{"compound": "antifluorite Na2Se", "method": "DFT (PBE)", "atomic volume [Å³/atom]": 27, "experiment": "volume = 26.31 Å³/atom (diffraction)"}
{"compound": "CSi9", "space_group": "I-4, No. 82", "method": "DFT (PBEsol)", "atomic volume [Å³/atom]": 18}